DFT results

HfAuNiZn in F$\bar{4}$3m, #216 was studied in PBEsol+DMFT, where its electronic specific heat coefficient C$_{el}$/T equals 6.604 mJ/(mol K²).
Within PBEsol+DMFT, TaPd$_{2}$Al in P4/mmm, #123 (biaxial ε$_{∥}$ = -1%, (001) plane) is found to have an electronic specific heat coefficient C$_{el}$/T of 5.236 mJ/(mol K²).
Within PBEsol+DMFT, RhCu$_{5}$ in P4/mmm, #123 is found to have an electronic specific heat coefficient C$_{el}$/T of 10.584 mJ/(mol K²).
The (100) surface of CaNiPN in P4/nmm (7.2 Å film) was studied in PBEsol+DMFT, where its electronic specific heat coefficient C$_{el}$/T equals 3.140 mJ/(mol K²).
Hf$_{2}$Ni$_{2}$Au in P4/mbm, #127 was studied in PBEsol+DMFT, where its electronic specific heat coefficient C$_{el}$/T equals 5.995 mJ/(mol K²).
Within PBEsol+DMFT, Ni$_{3}$Sn in P6$_{3}$/mmc, #194 is found to have an electronic specific heat coefficient C$_{el}$/T of 6.992 mJ/(mol K²). In the lab, it shows a Sommerfeld coefficient of 9 mJ/(mol K²) (from the heat capacity, on a polycrystal).
Within PBEsol+DMFT, Ti$_{4}$N$_{2}$PAs in P$\bar{6}$m2, #187 is found to have an electronic specific heat coefficient C$_{el}$/T of 5.888 mJ/(mol K²).
Zn$_{2}$Ni$_{3}$As in R$\bar{3}$m, #166 was studied in PBEsol+DMFT, where its electronic specific heat coefficient C$_{el}$/T equals 11.496 mJ/(mol K²).
Within PBEsol+DMFT, the TiTaSi(100) surface in P4/nmm, #129 (slab thickness = 10.7 Å) is found to have an electronic specific heat coefficient C$_{el}$/T of 7.704 mJ/(mol K²).
Within PBEsol+DMFT, TiPdS$_{2}$ in P$\bar{6}$m2, #187 is found to have an electronic specific heat coefficient C$_{el}$/T of 11.396 mJ/(mol K²).
Within PBEsol+DMFT, CaCo$_{2}$Si$_{2}$ in I4/mmm, #139 is found to have an electronic specific heat coefficient C$_{el}$/T of 5.535 mJ/(mol K²).
SrCa$_{3}$Co$_{2}$Ag$_{2}$N$_{2}$ in Fmmm, #69 was studied in PBEsol+DMFT, where its electronic specific heat coefficient C$_{el}$/T equals 19.50 mJ/(mol K²).
RuCo3 in P-6m2 was studied in PBEsol+DMFT, where its electronic specific heat coefficient C$_{el}$/T equals 45.04 mJ/(mol K²).
The (010) surface of La5FeAg2 in Pbam (6.1 Å film) was studied in PBEsol+DMFT, where its electronic specific heat coefficient C$_{el}$/T equals 34.560 mJ/(mol K²).
Within PBEsol+DMFT, Sc$_{4}$RuCo in P4/mmm, #123 (biaxial ε$_{∥}$ = +1%, (001) plane) is found to have an electronic specific heat coefficient C$_{el}$/T of 18.558 mJ/(mol K²).
Ru$_{9}$O$_{10}$ in P$\bar{1}$, #2 was studied in PBEsol+DMFT, where its electronic specific heat coefficient C$_{el}$/T equals 74.67 mJ/(mol K²).
Within PBEsol+DMFT, SnMoS3Te in P3m1 is found to have an electronic specific heat coefficient C$_{el}$/T of 3.108 mJ/(mol K²).
Within PBEsol+DMFT, shandite-type Ni$_{3}$In$_{2}$Se$_{2}$ (biaxial ε$_{∥}$ = -2.25%, (11$\bar{2}$0) plane) is found to have an electronic specific heat coefficient C$_{el}$/T of 10.045 mJ/(mol K²).
Within PBEsol+DMFT, NbW$_{2}$MoS$_{8}$ in Pmm2, #25 is found to have an electronic specific heat coefficient C$_{el}$/T of 6.77 mJ/(mol K²).
Ta$_{2}$V$_{4}$CN$_{2}$ in C2, #5 was studied in PBEsol+DMFT, where its electronic specific heat coefficient C$_{el}$/T equals 12.609 mJ/(mol K²).
Within PBEsol+DMFT, Hf$_{3}$NbN in Pm$\bar{3}$m, #221 is found to have an electronic specific heat coefficient C$_{el}$/T of 6.965 mJ/(mol K²).
TaPd$_{2}$Pt in P4/mmm, #123 was studied in PBEsol+DMFT, where its electronic specific heat coefficient C$_{el}$/T equals 14.696 mJ/(mol K²).
Within PBEsol+DMFT, ZrScCo4Al2 in P4/mmm is found to have an electronic specific heat coefficient C$_{el}$/T of 29.264 mJ/(mol K²).
Within PBEsol+DMFT, Mg$_{4}$RuAg$_{3}$ in P4/mmm, #123 is found to have an electronic specific heat coefficient C$_{el}$/T of 12.328 mJ/(mol K²).
Within PBEsol+DMFT, the Co$_{2}$CuAl$_{2}$(110) surface in I4/mmm, #139 (slab thickness = 4.0 Å) is found to have an electronic specific heat coefficient C$_{el}$/T of 41.615 mJ/(mol K²).
RuCuAl$_{3}$ in I4mm, #107 was studied in PBEsol+DMFT, where its electronic specific heat coefficient C$_{el}$/T equals 3.180 mJ/(mol K²).
Within PBEsol+DMFT, MgCo$_{2}$BiO$_{6}$ in R3, #146 (pressure: 12 GPa) is found to have an electronic specific heat coefficient C$_{el}$/T of 11.82 mJ/(mol K²).
Within PBEsol+DMFT, MnGa4 in Im-3m is found to have an electronic specific heat coefficient C$_{el}$/T of 19.120 mJ/(mol K²). Experiment gives MnGa4 (Im-3m) a Sommerfeld coefficient of 9.15 mJ/(mol K²) (at low temperatures, by relaxation calorimetry, on several crystals glued together).
Ta$_{5}$Nb$_{2}$ in I4/mmm, #139 was studied in PBEsol+DMFT, where its electronic specific heat coefficient C$_{el}$/T equals 24.157 mJ/(mol K²).
the Ba$_{2}$NbO$_{4}$(001) surface in I4/mmm, #139 (slab thickness = 13.2 Å) was studied in PBEsol+DMFT, where its electronic specific heat coefficient C$_{el}$/T equals 10.297 mJ/(mol K²).
the ZrCo$_{2}$P$_{2}$(11$\bar{2}$0) surface in P$\bar{3}$m1, #164 (slab thickness = 7.3 Å) was studied in PBEsol+DMFT, where its electronic specific heat coefficient C$_{el}$/T equals 13.125 mJ/(mol K²).
Co$_{2}$HfSi$_{2}$ in I4/mmm, #139 was studied in PBEsol+DMFT, where its electronic specific heat coefficient C$_{el}$/T equals 7.365 mJ/(mol K²).